{"compound": "Li2GeVO5", "space_group": "P4/nmm", "method": "r²SCAN+rVV10", "highest magnetic moment on any atom [μB]": 0.70, "magnetisation μ_0M [T]": 0.00, "energy of the lowest non-ferromagnetic order relative to the ferromagnetic state [meV per magnetic atom]": -1}
{"compound": "monoclinic Au₃AlSn", "space_group": "C2/m, #12", "system": "119Sn Mössbauer spectrum", "method": "DFT-r2SCAN", "Sn Mössbauer isomer shift with respect to CaSnO₃ or SnO₂ [mm/s]": 2.32, "electric quadrupole splitting at the tin nucleus [mm/s]": 0.39, "V_zz(Sn) [×10²¹ V/m²]": -4.73, "(V_xx − V_yy)/V_zz at the Sn site": 0.11}
{"compound": "SrMg2Bi2", "space_group": "P-3m1", "system": "electrons", "method": "r²SCAN+SOC", "remark": "The undoped crystal's own electrons and holes change the coefficient by 10 μV/K or more up to 10¹⁸ per cm³ at 600 K and up to 10¹⁹ at 900 K, and the second set's often at heavier doping and lower temperature too. Those values hang on the gap, and on giving electrons and holes the same relaxation time. r2SCAN usually makes a gap too narrow. HSE06 gives these bands a gap of 0.50 eV", "S at carrier concentration 1e+18 cm⁻³ and T = 900 K [uV/K]": -217, "S at carrier concentration 1e+19 cm⁻³ and T = 900 K [uV/K]": -437, "S at carrier concentration 1e+20 cm⁻³ and T = 900 K [uV/K]": -272, "S at carrier concentration 1e+21 cm⁻³ and T = 900 K [uV/K]": -103}
{"compound": "SrNiIr2Ga4", "space_group": "R-3m", "method": "DFT-r2SCAN", "free-carrier plasma frequency [eV]": 4.62, "rms electron group velocity at E_F [×10⁵ m/s]": 6.03, "ρλ [×10⁻¹⁶ Ω m²]": 16.2, "ħω_p,min [eV]": 1.89, "highest plasma frequency ω_p in any direction [eV]": 5.50, "ρλ product along the best axis [×10⁻¹⁶ Ω m²]": 12.2}
{"compound": "monoclinic C₁₄H₁₂N₂NiO₂", "space_group": "P2₁/c, #14", "method": "r²SCAN+rVV10", "electron effective mass along the b axis [m_0]": 2.4, "electron effective mass along a direction 2° from the reciprocal axis c* [m_0]": 2.9, "electron effective mass in a direction tilted 2 degrees from the a axis [m_0]": 14}
{"compound": "CdGeTeO6", "space_group": "P312", "method": "r²SCAN0", "computed E_g^dir [eV]": 5.784}
{"compound": "Li3MoO3F3", "space_group": "R3", "system": "at 6 GPa", "method": "r²SCAN+D3(BJ)-ATM", "computed energy gap [eV]": 4.54}
{"compound": "tetragonal BaTa₇O₉", "space_group": "P4/mmm, #123", "method": "DFT-r2SCAN", "average volume per atom [Å3/atom]": 12.8}
{"compound": "rhombohedral V₅Ga₂C₃", "space_group": "R-3m, #166", "method": "phonons alone in r²SCAN, at 300 K", "conduction-electron mean free path at room temperature calculated with r2SCAN plus any correction for spin-orbit interaction [nm]": 6.7, "phonon contribution to the electrical resistivity at room temperature at the r2SCAN level, with any spin-orbit coupling (SOC) correction included [micro-ohm cm]": 22.82}
{"compound": "Ba2CdZnO2S2", "space_group": "P3m1", "method": "DFT (LDA)", "remark": "doubtful", "hole eff. mass (directional harmonic avg.) [m_0]": 3.106}
{"compound": "GeSb₂Te₄(0001) grown on AlSb(111)A, coincidence cell 2", "method": "r²SCAN+rVV10 with HSE06 band edges", "VBO (GeSb₂Te₄ − AlSb) [eV]": -0.142, "CBO (GeSb₂Te₄ − AlSb) [eV]": -1.47}
{"compound": "BaGeTeO6", "space_group": "P312", "system": "at 300 K", "method": "DFT-r2SCAN", "phonon thermal conductivity [W/m-K]": 8.2, "isotopically pure lattice thermal conductivity [W/m-K]": 8.4, "lattice thermal conductivity at a grain size of 100 nm [W/m-K]": 5.8, "lattice heat diffusivity [mm²/s]": 4.0, "ρc_v [MJ/(m³ K)]": 2.07, "C_v-weighted anharmonic phonon linewidth as % of frequency": 1.1}
{"compound": "Sc2MoRu3", "space_group": "Cmmm", "method": "DFT-r2SCAN", "formation energy [eV atom⁻¹]": -0.43}
{"compound": "La3AsSe6", "space_group": "Cmc21", "method": "DFT-HSE06", "computed energy gap [eV]": 2.04}
{"compound": "wurtzite-kesterite CZSiS", "system": "ε_biax = -0.75% in the (001) plane", "method": "DFT-PBEsol", "average volume per atom [Å3/atom]": 17.4, "experiment": "unstrained Cu2ZnSiS4 (Pmn21): volume = 18.26 Å³/atom (296 K, diffraction)"}
{"compound": "trigonal Zn₃In₂S₆", "space_group": "P3m1, #156", "method": "r²SCAN+rVV10", "remark": "without LO-TO splitting", "highest-frequency Γ mode without LO–TO splitting [cm-1]": 397}